Computed values

With r2SCAN meta-GGA, we obtain for Hf<sub>8</sub>N<sub>5</sub> in P-4m2, tetragonal a shear modulus of elasticity of 92.2 GPa, a Young modulus of 242 GPa, a lateral contraction ratio ν of 0.31, a D<sub>calc</sub> of 13.4 g/cm3, a bulk modulus of elasticity of 213 GPa and a universal anisotropy index A^U of 0.68.
Calculations on Ba<sub>4</sub>CrNb<sub>3</sub>O<sub>12</sub> in Im-3m, cubic with r2SCAN meta-GGA yield a spin-wave bandwidth of 148 meV.
With r2SCAN+U, we obtain for perovskite DyVO<sub>3</sub> an rms displacement u<sub>rms</sub> of O along [100] at T = 298 K of 0.071 angstrom, a square root of the b-axis mean-square displacement of O at 298 K of 0.073 angstrom and a u<sub>rms</sub> of O along c at 298 K of 0.071 angstrom.
With GW (G₀W₀@r2SCAN), we obtain for InRuO<sub>4</sub> in P2<sub>1</sub>/c, monoclinic a Z factor at the valence band edge of 0.68 and a QP weight at the CBM of 0.70.
Calculations on C10H8 in P21/c (at 1.5 GPa) with HSE06+D3(BJ) (remark: doubtful: the cell isn't fully relaxed) yield a theoretical smallest valence-to-conduction band gap at the same k-point of 3.908 eV. In the lab, C10H8 (P21/c) at ambient pressure shows a band gap of 5.0 eV (lower end of the quoted range of measured gaps).
Calculations on CsBiSTe in R3m with r2SCAN+D3(BJ) yield a theoretical max. energy gap near E<sub>F</sub> of 1.653 eV and a theoretical occupied-unoccupied gap of 1.653 eV.
With r2SCAN+rVV10, we obtain for ordered TlBr<sub>0.8</sub>Cl<sub>0.2</sub> in Immm, orthorhombic an E<sub>hull</sub> of 36 meV/atom, an atomization energy per atom of 2.87 eV/atom, a D<sub>calc</sub> of 6.50 g/cm3 and a spin-orbit-corrected formation energy per atom of -0.885 eV/atom.
With DFT (PBEsol), we obtain for CoPd<sub>2</sub>Te<sub>2</sub> in Ibam, orthorhombic an electrical resistivity due to phonon scattering at 300 K along the least resistive direction, with spin-orbit interaction of 16.96 uOhm cm, an electrical resistivity anisotropy ratio (max/min) including spin-orbit coupling of 1.45, a Ziman resistivity ρ<sub>e</sub>-ph at T = 77 K with spin-orbit coupling (SOC) of 3.90 uOhm cm, a phonon-limited TCR at 300 K with SOC of 0.354 % per K, a Drude scattering time τ at 300 K (with SOC) of 24.2 fs and a PBEsol+SOC intraband plasma frequency of 3.08 eV.
Calculations on TaNb<sub>6</sub>Al in Cmmm, orthorhombic with r2SCAN meta-GGA (remark: metallic, and in good metals electrons carry most of the heat) yield a Wiedemann–Franz electronic thermal conductivity at 300 K of 10 W m-1 K-1, a bulk modulus divided by modulus of rigidity of 3.75, a speed of sound (longitudinal) of 5.09 km/s, a v<sub>t</sub> of 2.26 km/s, an average sound velocity of 2.55 km/s, a Debye characteristic temperature of 291 K and a κ<sub>ph</sub>,min of 0.79 W m-1 K-1.
Calculations on Y<sub>4</sub>Fe<sub>3</sub>Ga<sub>16</sub> in P4/mmm, tetragonal with r2SCAN meta-GGA yield an electronic density of states at the Fermi level N(E<sub>F</sub>) of 0.31 per eV per atom.
Calculations on Zr<sub>0.36</sub>Hf<sub>0.34</sub>La<sub>0.3</sub>O<sub>1.85</sub> glass with r2SCAN+rVV10 (remark: a learned potential made the glass) yield a material density of 6.941 g/cm3, a Young modulus of 116.280 GPa, a ⟨CN_cation⟩ of 6.510, an avg. bond length of 2.246 angstrom and a ΔE<sub>f</sub> of -3.718 eV/atom.
With r2SCAN meta-GGA, we obtain for LiSiBO4 in I-4 (remark: signs depend on the cell's orientation) a r63 (electronic contribution) of 0.26 pm/V, a r13 (electronic contribution) of -0.04 pm/V, a r51 (electronic contribution) of -0.04 pm/V and a r41 (electronic contribution) of 0.26 pm/V.
With r2SCAN meta-GGA, we obtain for CuAu<sub>5</sub>Si in P4/mmm, tetragonal a mean Bader effective charge Q<sub>B</sub> of Cu of 0.40 e, a mean Bader effective charge Q<sub>B</sub> of Au of -0.28 e and a mean Bader effective charge Q<sub>B</sub> of Si of 1.02 e.
Calculations on LaMg<sub>2</sub>Sb<sub>2</sub> in P-3m1, trigonal with r2SCAN meta-GGA yield a superconducting Tc (mu* = 0.10) of 0.66 K and a superconducting Tc (mu* = 0.16) of 0.14 K.
With r2SCAN meta-GGA, we obtain for ordered CuGe<sub>0.5</sub>Si<sub>0.5</sub>As<sub>2</sub> in I-4, tetragonal a single-crystal elastic constant C11 of 91.8 GPa, a single-crystal elastic constant C12 of 78.7 GPa, a single-crystal elastic constant C13 of 66.7 GPa, a single-crystal elastic constant C33 of 104 GPa, a single-crystal elastic constant C44 of 23.8 GPa and a single-crystal elastic constant C66 of 42.5 GPa.
Calculations on Rb<sub>2</sub>PtF<sub>8</sub> in C2/m, monoclinic with r2SCAN shifted to the HSE06 gap yield a theoretical absorption onset relative to the band gap of 0.02 eV, a direct-transition absorption onset at α = 10 × 10⁴ cm⁻¹ of 2.41 eV, a direct-transition absorption coefficient α(589 nm) of 0.015 per μm and a η<sub>max</sub> of an ideal 0.5 μm thick solar cell (direct transitions only) of 10.4 %.
Calculations on Zr<sub>2</sub>Fe<sub>3</sub>Al in R-3m, rhombohedral with r2SCAN meta-GGA yield a relative change in magnetic moment per unit volumetric strain, (dM/M)/(dV/V) of 1.26 and a bulk modulus of elasticity of 130 GPa.
Calculations on Fr<sub>2</sub>TlTaO<sub>4</sub> in Imm2, orthorhombic with r2SCAN meta-GGA yield an enthalpy of formation of -2.19 eV/atom.
With r2SCAN meta-GGA, we obtain for Sr<sub>8</sub>NiIn<sub>2</sub> in C2/m, monoclinic a bare plasma frequency ω<sub>pl</sub> of 2.10 eV, an rms Fermi velocity ⟨v_F²⟩^(1/2) of 3.47 ×10⁵ m/s, a ħω_p,min of 1.34 eV and a largest principal plasma frequency of 2.89 eV.
Calculations on TiTe<sub>4</sub> in P4/mcc, tetragonal with r2SCAN+rVV10 yield a NN Ti–Te separation of 2.88 angstrom.
With r2SCAN+rVV10, we obtain for PbFCl-type BaIF an enthalpy of formation of -3.24 eV/atom.
With r2SCAN+rVV10 with HSE06 band edges, we obtain for the BeTe(110)/InP(110) heterointerface an E<sub>v</sub>(BeTe) - E<sub>v</sub>(InP) of 0.0344 eV and an E<sub>c</sub>(BeTe) - E<sub>c</sub>(InP) of 1.04 eV.
With r2SCAN+U, we obtain for BaFe(SeO<sub>4</sub>)<sub>2</sub> in P-1, triclinic an average Ba vibrational frequency ω<sub>av</sub> of 81 1/cm, an average Fe vibrational frequency ω<sub>av</sub> of 195 1/cm, an average Se vibrational frequency ω<sub>av</sub> of 335 1/cm and an average O vibrational frequency ω<sub>av</sub> of 438 1/cm.
Calculations on Er7Ni2Te2 in Imm2 with r2SCAN meta-GGA yield a total magnetic moment without the 4f contribution of 0.43 μB per formula unit, a μ₀M (excl. 4f moments) of 0.018 T and a spin polarization P at E<sub>F</sub> (%, excl. 4f moments) of 9.
With r2SCAN+rVV10, we obtain for Sc<sub>11</sub>Te<sub>12</sub>Se<sub>6</sub> in C2/m, monoclinic a net magnetic moment μ of 0.00 μB/atom.
Calculations on YAu<sub>3</sub>Si<sub>2</sub> in C2/m, monoclinic with r2SCAN meta-GGA (remark: elastically unstable) yield a single-crystal elastic constant C44 of 8.4 GPa, a single-crystal elastic constant C55 of 45.7 GPa, a single-crystal elastic constant C66 of 0.8 GPa, a single-crystal elastic constant C15 of -15.9 GPa, a single-crystal elastic constant C25 of -10.7 GPa and a single-crystal elastic constant C35 of 3.8 GPa.
With r2SCAN meta-GGA, we obtain for SrY<sub>4</sub>S<sub>6</sub> in Cmcm, orthorhombic a NN Y–S separation of 2.66 angstrom and a NN Sr–S separation of 2.92 angstrom.
With r2SCAN+U, we obtain for SrFe<sub>3</sub>(PO<sub>4</sub>)<sub>3</sub> in Imma, orthorhombic an antiferromagnetic ordering temperature of 28 K, a T<sub>MFA</sub> of 75 K, a T<sub>CW</sub> of -119 K, a spin-wave bandwidth of 9.6 meV, a highest magnon speed of 0.76 km/s and a lowest magnon velocity of 0.49 km/s.
Calculations on BaZrGe<sub>2</sub>O<sub>7</sub> in C2, monoclinic with r2SCAN meta-GGA yield a m<sub>e</sub>* of 0.52 m0.
Calculations on LaPt<sub>4</sub>Sn<sub>2</sub> in I4/mcm, tetragonal with r2SCAN meta-GGA yield a reflectance at 450 nm of 50 %, a reflectance at 550 nm of 51 %, a reflectance at 633 nm of 53 % and a reflectance at 650 nm of 53 %.
With r2SCAN meta-GGA, we obtain for KNbS<sub>2</sub> in P6<sub>3</sub>/mmc, hexagonal a Fröhlich polaron coupling constant for holes of 0.258, a polaron binding energy for holes of 5.9 meV, a polaron-renormalized hole effective mass of 0.54 m0 and an average longitudinal optical (LO) phonon energy of 23 meV.
Calculations on MnNi<sub>2</sub> in C2/m, monoclinic with r2SCAN meta-GGA (remark: not the ground state) yield an enthalpy of formation of -0.19 eV/atom.